Simulation summary

## PbMgZn2Te4 (space group P3m1, no. 156)
r²SCAN+D3(BJ) results
calculated smallest direct gap: 1.685 eV

## Sn2GeSiO8 (space group C2/m, no. 12)
r²SCAN+rVV10 results
calculated smallest direct gap: 2.375 eV

## KCd2AlSe4 (space group I-4, no. 82), at 2 GPa
evGW0@r²SCAN results
calculated smallest direct gap: 2.640 eV

## ZnGa2GeN4 (space group I-42m, no. 121), +4.5% biaxial strain in the (001) plane
DFT-HSE06 results
calculated smallest direct gap: 2.549 eV
measured: unstrained ZnGa2GeN4 (alloy, P63mc): band gap = 3.02 eV